DFT results

r²SCAN+rVV10 gives Na2AuSb (Cmcm) a mean atomic volume of 25.1 Å3/atom. Measurements on it find a volume of 25.62 Å³/atom (diffraction).
DFT (PBE) gives AlB2-type scandium diboride (P6/mmm) a mean atomic volume of 10.0 Å3/atom. When it is measured, the volume is 10.08 Å³/atom (diffraction).
PW91 predicts that δ-Al3Ni2 (P-3m1) (+3% uniaxial strain along [0001]) has a mean atomic volume of 14.1 Å3/atom.
r²SCAN+U predicts that LiNaO (Cmce) has a mean atomic volume of 11.7 Å3/atom.
r2SCAN meta-GGA gives MnNNi (P4/mmm) a mean atomic volume of 10.1 Å3/atom.
DFT (PBE) predicts that trinickel silicide (Ni3Si) (Pm-3m) has a mean atomic volume of 10.8 Å3/atom.
DFT (PBEsol) gives Cu2Pt (I4/mmm) a mean atomic volume of 12.6 Å3/atom.
DFT (PBE) predicts that LiCa2Si3 (Fmmm) has a mean atomic volume of 21.3 Å3/atom. When LiCa2Si3 (Pnnm) is measured, the volume is 21.59 Å³/atom (diffraction).